When BaPd<sub>3</sub> in R-3m, #166 is calculated with r²SCAN, the volume is 20.4 Å³ per atom.

We ran r2SCAN+rVV10 on La<sub>3</sub>Bi<sub>2</sub>S in P-3m1, #164 and found that its volume is 32.4 Å³ per atom.

When SrNi<sub>4</sub>Si in Pnma, #62 is calculated with r²SCAN, the volume is 15.0 Å³ per atom.

We ran HSE on SnGe4Si in Imm2 (at 4.5 GPa) and found that its volume is 22.9 Å³ per atom.

When Pt5Al3 in Cmmm is calculated with HSE, the volume is 14.5 Å³ per atom.

When 4H-zinc sulphide is calculated with optB88-vdW, the volume is 20.5 Å³ per atom. Experiment gives it a volume of 19.81 Å³/atom (4-layer polytype, diffraction).

When CuCdHgGaSe<sub>4</sub> in I-4, #82 is calculated with r²SCAN, the volume is 25.4 Å³ per atom.

We ran r²SCAN on TiIr<sub>2</sub> in C2/m, #12 and found that its volume is 14.5 Å³ per atom.